With DFT-r2SCAN, we obtain for PaAl$_3$ (No. 166) a ΔE$_f$ of -0.27 eV/atom. With DFT-HSE06, we obtain for NaBC$_2$O$_6$ (No. 5) a ΔE$_f$ of -1.78 eV/atom. With DFT-r2SCAN, we obtain for Mo$_4$Co$_2$N (No. 227) a ΔE$_f$ of -0.12 eV/atom. Calculations on BaPb$_4$WO$_8$ (No. 118) with DFT-r2SCAN yield a ΔE$_f$ of -1.90 eV/atom. Calculations on LaLuBiO$_2$ (No. 12) with r²SCAN+rVV10 yield a ΔE$_f$ of -2.93 eV/atom. With PET-OMAD-S (machine-learned potential), we obtain for K$_2$Li$_2$TeS (No. 74) a ΔE$_f$ of -1.14 eV/atom. Calculations on WSnSe$_4$ (No. 187) with DFT-r2SCAN (remark: doubtful: it includes the strain energy of another functional's geometry) yield a ΔE$_f$ of -0.25 eV/atom. Calculations on CuBeScS$_3$ (No. 160) with DFT-r2SCAN yield a ΔE$_f$ of -1.36 eV/atom. Calculations on SrSnGe (No. 156) with DFT-PBEsol yield a ΔE$_f$ of -0.54 eV/atom. Calculations on In3TaSe4 (I-43m) with r²SCAN+rVV10 yield a ΔE$_f$ of -0.53 eV/atom. With r²SCAN+rVV10, we obtain for β1-PdZn a ΔE$_f$ of -0.60 eV/atom. With DFT-r2SCAN, we obtain for Ga3Pt2Dy (P6/mmm, No. 191) a ΔE$_f$ of -0.86 eV/atom. With DFT-r2SCAN, we obtain for Y3Pd5 (Cmcm) a ΔE$_f$ of -0.93 eV/atom. With DFT-PBEsol, we obtain for WIr$_2$Ti (No. 123) a ΔE$_f$ of -0.53 eV/atom. Calculations on Cu$_2$OF$_3$ (No. 2) with DFT-r2SCAN yield a ΔE$_f$ of -1.40 eV/atom. Calculations on Cd3ZnTe4 (P-43m) with MS2 (remark: doubtful: it includes the strain energy of another functional's geometry) yield a ΔE$_f$ of -0.38 eV/atom. With DFT-r2SCAN, we obtain for Eu2Ti2O5S2 (I4/mmm) a ΔE$_f$ of -2.92 eV/atom. With r²SCAN+rVV10, we obtain for cristobalite-type PON (No. 24) a ΔE$_f$ of -1.32 eV/atom. In the lab, PON (alloy, I-42d) shows a formation enthalpy of -371.7 kJ/mol (298 K, high-temperature solution calorimetry in sodium molybdate melt). Calculations on PbCl$_4$ (No. 59) with DFT-PBE yield a ΔE$_f$ of -0.70 eV/atom. Calculations on Rb$_2$NbVO$_6$ (No. 11) with DFT-r2SCAN yield a ΔE$_f$ of -2.58 eV/atom. With PET-OMat-S (machine-learned potential), we obtain for TaRhRu$_2$ (No. 123) a ΔE$_f$ of -0.32 eV/atom. With DFT-r2SCAN, we obtain for PbMoO(BO$_3$) (No. 26) a ΔE$_f$ of -1.95 eV/atom. Calculations on Pb$_{25}$O$_{42}$ (No. 8) (non-spin-polarized) with r²SCAN+rVV10 yield a ΔE$_f$ of -1.04 eV/atom. Calculations on La$_2$BiH$_3$ (No. 12) with r²SCANh yield a ΔE$_f$ of -0.93 eV/atom.